First-principles data

## Ge7 Ti10 in P-31m
r2SCAN meta-GGA results
C11: 279 GPa
C12: 91.5 GPa
C13: 63.3 GPa
C33: 261 GPa
C44: 80.3 GPa
C15: 19.4 GPa

## Hg1 I4 K2 Pb1 in C2/m
r2SCAN shifted to the HSE06 gap with spin–orbit coupling results
refractive index n at 15° from [100] (λ = 589 nm): 2.34
nb(589 nm): 2.41
n (λ = 589 nm, E at 34° to c): 2.46

## Au2 Pd1 Zn1 in I-4m2
MACE-MPA-0 (machine-learned potential) results
lowest optical phonon frequency at Γ (imaginary shown as negative): 78.26 1/cm

## Pd2 Se2 Y7 in Imm2
r2SCAN meta-GGA results
bulk modulus B: 63 GPa

## Cu1 H12 N4 O8 Re2 in P-1
r2SCAN+rVV10 results
volume per atom: 10.1 Å³ per atom

## CdCl2-type nickel diiodide
r2SCAN, with HSE06's ε∞ results
low-frequency dielectric constant: 6.7
measured: static permittivity = 8 (in the basal plane, infrared reflectivity)

## Bi1 Ga1 O6 Se1 in P-31c, at 300 K
r2SCAN meta-GGA results
frequency at 50% cumulative lattice thermal conductivity: 63 1/cm
frequency at 90% cumulative lattice thermal conductivity: 266 1/cm

## Co1 In5 Ni2 in C222
r2SCAN meta-GGA results
remark: the magnetic order is undecided
largest atomic magnetic moment: 1.74 μ_B
saturation magnetization: 0.13 T
spin polarization ratio at the Fermi energy (absolute value): 5 %
energy of the lowest non-ferromagnetic order relative to the ferromagnetic state: 0.0 meV per magnetic atom

## SiO2 in I-42d, +2% uniaxial strain along [110]
PET-MAD-S 1.6+D3(BJ) (machine-learned potential) results
volume per atom: 14.8 Å³ per atom
measured: unstrained SiO2 (P3221): volume = 12.54 Å³/atom (diffraction)

## Co3 S2 Sn2 in R-3m
r2SCAN meta-GGA results
root-mean-square displacement of cobalt along the c axis at 298 K: 0.079 Å
rms displacement of Co perpendicular to c at 298 K: 0.076 Å
root-mean-square displacement of tin along the c axis at 298 K: 0.089 Å
rms displacement of Sn perpendicular to c at 298 K: 0.078 Å
root-mean-square displacement of sulfur along the c axis at 298 K: 0.062 Å
rms displacement of S perpendicular to c at 298 K: 0.074 Å

## Co2 Cr1 Mn1 in I4/mmm
r2SCAN meta-GGA results
unscreened intraband plasma energy: 3.07 eV
lowest bare plasma energy over all polarisations: 1.50 eV
first (lowest) plasmon energy: 12.36 eV
fraction of incident sunlight absorbed by an opaque specimen: 40 %
daylight transmission at 10 nm thickness: 13 %
hyperbolic bandwidth: 0.00 eV

## Ni3GeS in Pmc21
r2SCAN meta-GGA results
⟨V_Bader⟩(Ni): 11.5 Å^3
⟨V_Bader⟩(Ge): 15.1 Å^3
⟨V_Bader⟩(S): 17.8 Å^3

## Br12 Ca1 Cd3 Cs4 in Im-3m
r2SCAN+rVV10 results
avg. Bader charge (Cs): 0.87 e
avg. Bader charge (Ca): 1.54 e
avg. Bader charge (Cd): 1.11 e
avg. Bader charge (Br): -0.70 e

## Be1 Cl4 Sn1 in Pmn2₁
HSE06 hybrid DFT results
calculated direct band gap: 4.07 eV
calculated E_gap with SO coupling: 3.75 eV
calculated minimum direct band gap with spin-orbit coupling: 3.93 eV

## Mn1 S6 V3 in P6₃22
r2SCAN meta-GGA results
modulus of rigidity: 50.5 GPa
elastic modulus: 118 GPa
ν: 0.17
mass per unit volume: 3.92 g/cm3
bulk modulus B: 57.6 GPa
elastic anisotropy (universal index): 0.43

## Cs2 O6 Pt1 Se2 in C2/m
r2SCAN shifted to the HSE06 gap results
refractive index at 589 nm for light polarized nearly perpendicular to the ab plane: 1.78
refractive index n at 6° from [100] (λ = 589 nm): 1.82
nb(589 nm): 1.96